Calculated properties

r²SCAN+rVV10 predicts that Sb₂S₃ (antimony(III) sulfide) (space group #2) has an elastic constant C44 of 7.8 GPa, an elastic constant C55 of 4.2 GPa, an elastic constant C66 of 13.1 GPa, an elastic constant C14 of -0.2 GPa, an elastic constant C15 of -1.9 GPa and an elastic constant C16 of -1.3 GPa.
r2SCAN gives BaSr₄Pd (space group #12) an average volume per atom of 49.0 Å^3/atom.
r2SCAN gives the Cu 2p core level of BaCu₃O₄ (space group #65) (reference: copper, in space group 225) (remark: Divalent Cu's line probably comes out about 2 eV too low, so even the shift's sign may be wrong) an initial-state shift of 0.14 eV.
r²SCAN+rVV10 gives La₅Y₃Se₈ (space group #166) a Bader partial charge averaged over La sites of 1.48 e, a Bader partial charge averaged over Y sites of 1.75 e and a Bader partial charge averaged over Se sites of -1.58 e.
r2SCAN gives Ta5Rh (space group C2/m) a first-neighbor distance r(Ta–Rh) of 2.79 Å and a Ta–Ta nearest-neighbor distance of 2.80 Å.
r²SCAN+rVV10 gives Tl₃LaNp₂S₆ (space group #12) a crystal binding energy relative to isolated atoms of 4.87 eV atom⁻¹, a theoretical density of 7.10 g/cm3 and a heat of formation with spin-orbit effects included of -1.505 eV atom⁻¹.
r2SCAN predicts that Na2LiPt2O6 (space group C2/m) has an absolute value of the nuclear quadrupole coupling constant of lithium of 0.040 MHz and a max. NQR freq. (Li) of 0.020 MHz.
r²SCAN with HSE06 band edges predicts that a vacant silver site (VAg) in chalcopyrite silver aluminum diselenide has a (0/-1) level relative to the valence band maximum of 0.12 eV and a (0/-1) level's depth below the conduction band minimum of 2.19 eV.
HSE06 predicts that Sr₂WO₅ (space group #62) has a calculated direct band gap of 3.21 eV, a theoretical density of 5.56 g/cm3 and an E_hull (compound itself excluded from the hull) of 91 meV atom⁻¹. In the lab, Sr2WO5 (Pna21) shows a band gap of 4.0 eV (powder, UV-vis diffuse reflectance).
r2SCAN predicts that Ti2NiIr2AuAl2 (space group P-4m2) has a number of electrons in occupied 3d states per Ti atom of 2.9, a DOS-weighted average of E − EF over occupied Ti 3d states of -2.66 eV, a number of electrons in occupied 3d states per Ni atom of 8.8, a DOS-weighted average of E − EF over occupied Ni 3d states of -2.51 eV, a number of electrons in occupied 5d states per Ir atom of 8.1 and a DOS-weighted average of E − EF over occupied Ir 5d states of -3.49 eV.
r²SCAN+rVV10 shifted to the HSE06 gap predicts that Na2PuSe3 (space group C2/m) has a n (E ∥ b, λ = 589 nm) of 2.68, a n(589 nm) nearly ⊥ bc of 2.79 and an index of refraction at 589 nm for light polarized 6° from the c-axis of 2.78.
r2SCAN gives O_i at the Ge/Si(111) heterointerface (at a coverage of 1.95 × 10¹⁴ atoms cm⁻²) a ΔE_seg (bulk Si → interface) of -0.01 eV, a ΔE_seg (bulk Ge → interface) of -1.39 eV, an impurity energy in bulk germanium relative to bulk silicon of 1.38 eV and a band alignment shift δ(E_Ge − E_Si) of -0.03 eV.
r²SCAN+SOC gives RbY2CuS4 (space group Cmcm) (remark: The undoped crystal's own electrons and holes change the coefficient by 10 μV/K or more up to 10¹⁸ per cm³ at 900 K, and the second set's often at heavier doping and lower temperature too. Those values hang on the gap, and on giving electrons and holes the same relaxation time. r2SCAN usually makes a gap too narrow) a Seebeck coefficient along a at zero doping and T = 600 K of -469 uV/K, a Seebeck coefficient along a at zero doping and T = 900 K of -368 uV/K, an intrinsic Sbb(600 K) of -1057 uV/K and an intrinsic Sbb(900 K) of -766 uV/K.
r2SCAN gives Sc6BS5 (space group C2/m) a R(450 nm) of 28 %, a R(550 nm) of 28 %, a R(633 nm) of 33 % and a R(650 nm) of 33 %.
r²SCAN+SOC gives ScFe2C2 (space group Fddd) an orbital moment per Fe atom (M ∥ a) of 0.002 Bohr magnetons.
r2SCAN gives Na₂Li₂B₂O₅ (space group #63) (evaluated at temperature T = 300 K) a median mean free path of heat carriers of 2.9 nm, a median speed of heat-carrying phonons of 2.9 km/s and a median heat-carrier lifetime of 0.88 ps.
vdW-DF3-opt2 predicts that HfPt₂S₃Se₃ (space group #156) has an average volume per atom of 20.6 Å^3/atom.
r²SCAN+rVV10 with HSE06 band edges predicts that HfSe₂(0001) [P-3m1] grown on ZnS(0001)A [P6₃mc] has a valence band offset of the film with respect to the substrate of 0.858 eV and a conduction band offset of the film with respect to the substrate of -1.58 eV.
r2SCAN predicts that Cu₂GeSe₂S (space group #36) has a shear modulus G of 31.8 GPa, an E of 83.0 GPa, a Poisson's ratio ν of 0.31, a theoretical density of 5.29 g/cm3, a bulk modulus B of 71.0 GPa and an A^U of 0.34.
HSE06 predicts that Li₂HgSiSe₂Te₂ (space group #42) (shear strain of +2.4% between the [010] and [100] directions) has a wavenumber of the lowest-lying optical phonon at the Brillouin zone centre (negative if imaginary) of 25.64 1/cm.
PBEsol predicts that In₃GaAl₂N₆ (space group #1) has an average volume per atom of 12.9 Å^3/atom.
r²SCAN+U predicts that Bi₂NiScO₆ (space group #7) has an E_hull of 85 meV atom⁻¹, a theoretical density of 8.24 g/cm3 and a heat of formation with spin-orbit effects included of -1.763 eV atom⁻¹.
r²SCAN+rVV10 gives ErH2(BH4) (space group P-1) (remark: 4f moments left out) a net magnetic moment μ of 0.00 μB/atom.
r2SCAN gives HfTi₂N₃ (space group #65) a shear modulus G of 182 GPa and an E of 449 GPa.
r2SCAN gives NaYbMo2O8 (space group I-4) an E_hull of 0.0 meV atom⁻¹, a crystal binding energy relative to isolated atoms of 5.61 eV atom⁻¹, a theoretical density of 5.81 g/cm3 and a heat of formation with spin-orbit effects included of -2.524 eV atom⁻¹.
r2SCAN predicts that MgC₂O₄ (magnesium oxalate) (space group #14) has an average volume per atom of 10.1 Å^3/atom.
r2SCAN gives pyrochlore lutetium titanate a compression modulus of 211 GPa.
LDA gives Si₃Ge₂Sn (space group #119) (remark: doubtful: it includes the strain energy of another functional's geometry) a formation enthalpy of 0.07 eV atom⁻¹.
r2SCAN predicts that the (0 1 0) face of PtF₄ (platinum tetrafluoride) (space group #43) (outermost layer half a layer of F, subsurface half a layer of F and Pt) has a specific surface energy of 0.42 J/m².
LDA gives Ba₃Sr₃O₂S₄ (space group #8) (remark: doubtful: it includes the strain energy of another functional's geometry) a formation enthalpy of -2.41 eV atom⁻¹.
r2SCAN predicts that MgTi4Pt5 (space group P4/mmm) has a formation enthalpy of -0.98 eV atom⁻¹.
r2SCAN predicts that Cu5InGe (space group P4/mmm) has an average volume per atom of 14.2 Å^3/atom.